Compound & Symmetry & Functional & Result & measured \\
\hline
CuInTeS & Cc & HSE06 & calculated smallest direct gap 1.05 eV & - \\
HfSiO$_4$ & I4$_1$/amd & r2SCAN & mean linear thermal expansivity at 100 K 0.9 ppm/°C; mean linear thermal expansivity at 200 K 2.0 ppm/°C; mean linear thermal expansivity at 300 K 2.8 ppm/°C; mean linear thermal expansivity at 400 K 3.4 ppm/°C; mean linear thermal expansivity at 500 K 3.7 ppm/°C; mean linear thermal expansivity at 700 K 4.1 ppm/°C & linear thermal expansion coefficient 3.6 10⁻⁶/K (298 to 1573 K, XRD) \\